Debye temperature: calculated and measured

stannite Cu2CoSnS4: calculated: r2SCAN 329 K | expt.: 276.4 K (stannite, ceramic, 97% dense, 300 K, from elastic constants, ultrasonic)
SrMn2Sb2 (P-3m1): calculated: r2SCAN+rVV10 249 K | expt.: 242.5 K (trigonal CaAl2Si2-type, calorimetric, heat capacity); 242 K (neglecting any spin-wave contribution, from the low-temperature heat capacity, on a single crystal)
EuRu2Ge2 (I4/mmm): calculated: r2SCAN 324 K | expt.: 180 K (in the basal plane, from anisotropic recoil-free fraction, Eu-151 Moessbauer); 450 K (along c, from anisotropic recoil-free fraction, Eu-151 Moessbauer)
chalcopyrite-type ZnSnSb2: calculated: PBE 211.5 K; PET-MAD-S 1.6 (machine-learned potential) 217.4 K; PBEsol 214.9 K | expt.: 243 K (polycrystal, from elastic constants, from pulse-echo speeds of sound extrapolated to zero porosity)
LaBe13 (Fm-3c): calculated: r2SCAN 946 K | expt.: 950 K (roughly, from the low-temperature heat capacity, on a single crystal)
B1 HfN: calculated: PBE0 512 K; LDA 521.6 K; r2SCAN 510 K | expt.: 421 K (B1, calorimetric, computed per mole of metal atoms, not per mole of all atoms, low-temperature specific heat); 291 K (NaCl type, 298 K, diffraction, X-ray Debye-Waller factors)
BiCuOSe (P4/nmm): calculated: PBE0 265 K; HSE06 264 K; LDA 264 K | expt.: 243 K (from elastic constants)
Nb3Au (Pm-3n): calculated: PBEsol 318.6 K; PBE 297 K; LDA 314 K | expt.: 253 K (by calorimetry)
NdOs4As12 (Im-3): calculated: r2SCAN 381 K | expt.: 350 K (filled skutterudite, single crystal, calorimetric, from fit with additional Einstein term, specific heat)
CaAgBi (P63mc): calculated: r2SCAN+rVV10 216 K | expt.: 185 K (single crystal, calorimetric, low-temperature Cp/T fit with T^3 and T^5 terms)
Y3Ga5O12 (Ia-3d): calculated: PBE0 581 K; PBE 547 K; HSE06 580 K | expt.: 585 K (garnet, from elastic constants)